Calculated properties

Formula & Symmetry & Functional & Result & experimental value \\
\hline
galenobismutite (Bi$_{2}$PbS$_{4}$) & - & revPBE+D3 & unit cell dimension a 11.592 angstrom; unit cell dimension b 4.050 angstrom; cell length c 14.386 angstrom & a = 11.79, b = 4.1, c = 14.59 Å (diffraction, on the paper's own axes) \\
CuYPbS$_{3}$ & Pnma, No. 62 & r²SCAN & m$_{e}$* along b 0.54 m_0; m$_{e}$* along c 0.65 m_0; electron m* (∥ a) 3.6 m_0 & - \\